Calculated properties

Task: estimate the r2SCAN result for NaTbHf2O6 (Imm2).
Answer: volumetric mass density 8.25 g cm⁻³ and energy relative to competing phases 43 meV per atom

Q: What does HSE06 give for InLiSiTe<sub>4</sub> (#82)?
A: The calculated bandgap energy is 2.32 eV.

Task: estimate the r²SCAN+rVV10 with independent particles and r²SCAN+rVV10's gap, at long wavelengths result for potassium antimonide (#194).
Answer: long-wavelength birefringence in the independent-particle approximation 0.161 and long-wavelength refractive index (IPA) 2.59

Q: What does r²SCAN+rVV10 give for Ba<sub>6</sub>N<sub>2</sub>Te<sub>3</sub> (#167)?
A: The E<sub>form</sub> is -1.52 eV/atom.

Q: What does r²SCAN+rVV10 give for In<sub>3</sub>Te<sub>4</sub>Cl (#8)?
A: The volume is 35.6 Å³ per atom.

Q: What does r2SCAN give for ScNi3B (Pm-3m)?
A: The calculated bandgap energy is 0.00 eV.

Q: What does PBEsol give for titanium orthosilicate (#119)?
A: The bulk modulus B is 117 GPa.

Q: What does VASP (PBE+U) give for Be-doped Al<sub>10</sub>Ga<sub>26</sub>N<sub>36</sub>?
A: The defect level (VBM = 0) is 0.6793 eV, the log₁₀ C<sub>p</sub> is -4.35 cm³/s, the energy of the luminescence band is 2.12 eV and the radiative electron trapping coefficient is 0.255 10⁻¹³ cm³/s.

Q: What does r2SCAN give for ordered AgBiSe<sub>0.5</sub>S<sub>1.5</sub> (#166)?
A: The calculated bandgap energy is 0.92 eV.

Q: What does HSE06 give for zinc germanium nitride (#122)?
A: The volume is 11.3 Å³ per atom.
In experiments on ZnGeN2 (Pna21), the volume is 11.40 Å³/atom (diffraction).

Q: What does GW (G0W0@PBE) give for B1 barium sulfide ((111) in-plane biaxial strain of -0.75%)?
A: The calculated smallest direct gap is 3.556 eV.
In the lab, unstrained BaS (NaCl type, Fm-3m) shows a smallest direct gap of 3.94 eV (single crystal, 2 K, direct gap at X point).

Q: What does PBEsol give for hcp zinc (#194)?
A: The electrical resistivity at 300 K is 6.3 uOhm cm.
Experiment gives it a resistivity of 5.9 μΩ cm (hcp, 293 K).